{"compound": "hexagonal Rb3Bi", "space_group": "P63/mmc", "method": "HSE06", "calculated min. direct gap [eV]": 0.39}
{"compound": "cubic SnLi", "space_group": "No. 199", "method": "isotropic Eliashberg theory in PBEsol", "superconducting T_c within the isotropic approximation to Eliashberg theory [K]": 3.2}
{"compound": "orthorhombic Hg2GeSe4", "space_group": "No. 31", "method": "r2SCAN+rVV10", "net magnetization [μB/atom]": 0.00}
{"compound": "chalcopyrite InAgTe2", "expt.": "volume 33.02 Å³/atom (diffraction)", "method": "r2SCAN+rVV10", "cell volume per atom [Å³ per atom]": 33.5}
{"compound": "cubic MgO", "space_group": "No. 225", "system": "under 3 GPa", "expt.": "MgO (Fm-3m) at ambient pressure: band gap 7.8 eV (direct)", "method": "GW (G₀W₀@PBE)", "calculated direct band gap [eV]": 7.384}
{"compound": "monoclinic YSr2SbO6", "space_group": "No. 12", "method": "r²SCAN", "enthalpy of formation [eV/atom]": -2.94}
{"compound": "orthorhombic Ti4N4Cl3Br", "space_group": "No. 42", "system": "2D sheet, 2 layers thick", "method": "PBE+D3(BJ)", "cleavage energy [J/m^2]": 0.28}
{"compound": "orthorhombic Pb2Ba3O7", "space_group": "No. 63", "method": "r²SCAN", "calculated density [g cm⁻³]": 7.67, "energy relative to competing phases [meV/atom]": -2, "crystal binding energy relative to isolated atoms [eV/atom]": 4.73}
{"compound": "In2GaAlN4", "space_group": "I-4", "system": "Pb substituting for In (site 1 of 2), 1 in 8", "method": "RPBE", "calculated largest eigenvalue gap in the neighborhood of the Fermi level [eV]": 0.582, "calculated ε(lowest unoccupied) − ε(highest occupied) [eV]": 0.000}
{"compound": "cubic SnAl4S4", "space_group": "No. 205", "method": "r2SCAN, of the electrons alone, at long wavelengths", "refractive index n": 2.511, "birefringence δ": 0.000}
{"compound": "rhombohedral As4Se5I2", "space_group": "No. 166", "method": "r2SCAN+rVV10", "enthalpy of formation [eV/atom]": -0.12}
{"compound": "tetragonal CoF3", "space_group": "No. 140", "system": "double counting: following, kelvin: 600", "method": "PBEsol+DMFT at 600 K", "magnetic-ion contribution to the states at the poorer edge of the DMFT gap (0 if there is no gap or a wide band sets it) [%]": 94}
{"compound": "4H-SiC, doped with 10^20.25 cm⁻³ Al, grown at 1750 °C with anion share 0.8", "method": "VASP (PBEsol)", "log10 hole carrier concentration (cm-3)": 19.90, "log10 of the compensating charge concentration in cm⁻³": 16.5, "dopant supersaturation [eV]": -0.0114}
{"compound": "CsCl-type InTe", "expt.": "InTe (I4/mcm): density 6.29 g/cm³ (298 K)", "method": "r²SCAN", "calculated density [g cm⁻³]": 7.01, "energy relative to competing phases [meV/atom]": 379, "crystal binding energy relative to isolated atoms [eV/atom]": 2.44, "electronic DOS g(E_F) [per eV per atom]": 0.59}
{"compound": "Ge with 10% Si, doped with 10^16.9 cm⁻³ Cd, grown at 650 °C", "method": "Our DFT code (r2SCAN)", "dopant supersaturation [eV]": 0.263}
{"compound": "Ba2ClF3", "space_group": "P4mm", "method": "r2SCAN+rVV10", "calculated density [g cm⁻³]": 4.87, "energy relative to competing phases [meV/atom]": 96, "crystal binding energy relative to isolated atoms [eV/atom]": 5.28}
{"compound": "Pb2Si3C5", "space_group": "C2", "system": "(100) surface, 11.2 Å film", "method": "PBE", "conduction band minimum below the vacuum level [eV]": 3.09}
{"compound": "GaBAsSb", "space_group": "R3m", "method": "r²SCAN", "cell volume per atom [Å³ per atom]": 20.5}
{"compound": "monoclinic WAlO4", "space_group": "No. 12", "method": "a symmetry test for polarity (on r2SCAN+U's structure)", "intrinsic coercive electric field E_c [MV/cm]": 0.0}
{"compound": "orthorhombic Pb2IBr2Cl", "space_group": "No. 26", "method": "r2SCAN with spin-orbit coupling", "energy gap from the r2SCAN meta-GGA with spin-orbit interaction [eV]": 2.16}
{"compound": "rhombohedral GaInSeTe", "space_group": "No. 160", "system": "2D sheet, 2 layers thick", "method": "PET-OMAD-S+D3(BJ) (machine-learned potential)", "cleavage energy [J/m^2]": 0.50}
{"compound": "L12 In3Sc", "method": "r²SCAN", "calculated density [g cm⁻³]": 7.14, "energy relative to competing phases [meV/atom]": -18, "crystal binding energy relative to isolated atoms [eV/atom]": 3.20, "electronic DOS g(E_F) [per eV per atom]": 0.52}
{"compound": "monoclinic NaBC5", "space_group": "No. 6", "method": "r²SCAN", "cell volume per atom [Å³ per atom]": 11.0}
{"compound": "trigonal Th2CN4", "space_group": "No. 164", "system": "temperature: 300", "method": "r²SCAN", "largest principal value of the r2SCAN BTE lattice thermal conductivity tensor at 300 K [W m-1 K-1]": 11.23, "lattice thermal conductivity along the least conductive direction at 300 K (BTE, r2SCAN) [W m-1 K-1]": 4.77, "r2SCAN Boltzmann-transport lattice thermal conductivity anisotropy (highest/lowest direction) at 300 K": 2.35, "average LTC at 300 K excluding isotope scattering, from r2SCAN Boltzmann transport calculations [W m-1 K-1]": 9.08, "average frequency-normalised phonon linewidth at 300 K (Boltzmann transport, r2SCAN) [%]": 2.3, "wave-like tunneling fraction of the lattice thermal conductivity at 300 K from the Boltzmann transport equation with r2SCAN [%]": 2}
{"compound": "K2Te", "space_group": "Fm-3m", "system": "Sb substituting for Te, 1 in 8", "method": "LDA", "calculated largest eigenvalue gap in the neighborhood of the Fermi level [eV]": 1.195, "calculated ε(lowest unoccupied) − ε(highest occupied) [eV]": 0.000}
{"compound": "monoclinic ScBaNaSi2O7", "space_group": "No. 11", "method": "r2SCAN with spin-orbit coupling, ΔSCF scaled to measurement", "Pb²⁺ A-band absorption energy [eV]": 5.29}
{"compound": "Ca2NbMoO6", "space_group": "P21/c", "method": "r²SCAN", "calculated density [g cm⁻³]": 5.00, "energy relative to competing phases [meV/atom]": 26, "crystal binding energy relative to isolated atoms [eV/atom]": 6.23}
{"compound": "orthorhombic InScYN3", "space_group": "No. 44", "system": "neutral H_i center, 30-atom cell, chemical potentials of the pure elements", "method": "SevenNet-0 (machine-learned potential)", "defect formation enthalpy ΔH_f [eV]": 1.10}
{"compound": "cubic ZrGe", "space_group": "No. 225", "method": "r2SCAN+rVV10", "calculated density [g cm⁻³]": 6.70, "energy relative to competing phases [meV/atom]": 33, "crystal binding energy relative to isolated atoms [eV/atom]": 5.89, "electronic DOS g(E_F) [per eV per atom]": 0.20}
{"compound": "orthorhombic MnHfAs2", "space_group": "No. 58", "method": "r²SCAN", "enthalpy of formation [eV/atom]": -0.78}
{"compound": "perovskite ZrCaS3", "space_group": "No. 62", "method": "r²SCAN", "net magnetization [μB/atom]": 0.00}
{"compound": "NaSmVO4", "space_group": "P-421m", "method": "r2SCAN+U", "calculated density [g cm⁻³]": 5.55, "energy relative to competing phases [meV/atom]": 17}